| Compound | Symmetry | System | Theory | Result | lab value |
|---|---|---|---|---|---|
| cubic elemental silver | Fm-3m | biaxial ε_∥ = -2%, (001) plane | PW91 | computed band gap E_g 0.00 eV | unstrained Ag (Fm-3m): band gap = 0 eV (a metal, no gap) |
| NiPdS2 | P-4m2 | - | r²SCAN | density 5.55 g cm⁻³; atomization energy per atom 4.11 eV atom⁻¹; density of states at the Fermi energy 0.12 per eV per atom | - |
| monoclinic Na5LiBi3 | C2 | - | r²SCAN | V/N 28.0 Å³ per atom | - |
| orthorhombic Y5Ni4 | Immm | - | r²SCAN | largest local moment 0.12 Bohr magnetons; μ_0M_s 0.03 T; magnitude of the spin polarization at the Fermi level 1 %; energy of the lowest non-ferromagnetic order relative to the ferromagnetic state 11 meV per magnetic atom | - |
| tetragonal potassium dithioferrate | I-42d | - | GGA-PBE | largest local moment 2.92 Bohr magnetons; μ_0M_s 0.00 T; energy of the lowest non-ferromagnetic order relative to the ferromagnetic state -404.5 meV per magnetic atom | KFeS2 (phase not stated): ordered moment = 2.37 μB (single crystal, for Fe, 77 K, neutron diffraction) |
| hexagonal ThCoAsH2 | P63/mmc | - | r²SCAN | V/N 12.3 Å³ per atom | - |
| orthorhombic KTh2Se4S2 | Immm | - | r2SCAN+rVV10 | magnetic moment per atom 0.00 μB/atom | - |
| tetragonal GeSiC2 | P-4m2 | biaxial ε_∥ = -2.25%, (001) plane | GGA-PBE | lowest zone-centre optic mode frequency (negative when imaginary) 280.6 cm^-1; direction-averaged optical dielectric constant 7.428 | - |
| tetragonal Fe2TiSi | P4/mmm | - | r²SCAN | V/N 11.3 Å³ per atom | - |
| tetragonal ThNiP | I41md | - | r²SCAN | heat of formation -1.30 eV atom⁻¹ | - |
| monoclinic Sr2MnRu3Ge4 | C2 | - | GGA-PBE | density 6.60 g cm⁻³; formation energy ΔE_cp relative to the most competing phases 62 meV per atom; atomization energy per atom 4.61 eV atom⁻¹; density of states at the Fermi energy 0.69 per eV per atom | - |
| orthorhombic SiAsH | Cmc21 | - | derived from a calculation of effective masses (r2SCAN on HSE06+D3's structure, without spin-orbit coupling) | r2SCAN hole effective mass averaged in the layer plane 1.13 mₑ | - |
| hexagonal LaPtGe | P-6m2 | - | PBEsol, harmonic | PBEsol frequency of the lowest zone-center optical mode (imaginary given as negative) 96 cm^-1; PBEsol maximum zone-center phonon frequency without the nonanalytic term 194 cm^-1; lowest cell-doubling zone-boundary phonon frequency from PBEsol (imaginary frequencies given as negative) -41 cm^-1; GGA-PBEsol frequency of the leading phonon instability (negative, 0 if absent) -41 cm^-1; upper edge of the PBEsol phonon spectrum 221 cm^-1 | - |
| monoclinic Si3I6Cl2 | C2 | - | rev-vdW-DF2 | density 3.66 g cm⁻³; formation energy ΔE_cp relative to the most competing phases 179 meV per atom | - |
| Ag3AsO4 | P-43n | - | r²SCAN | density 6.64 g cm⁻³; atomization energy per atom 3.60 eV atom⁻¹ | density = 6.657 g/cm³ |
| hexagonal Rb3Fe2Cl9 | P63mc | - | r2SCAN+U+rVV10 | largest local moment 3.97 Bohr magnetons; μ_0M_s 0.00 T; energy of the lowest non-ferromagnetic order relative to the ferromagnetic state -74 meV per magnetic atom | - |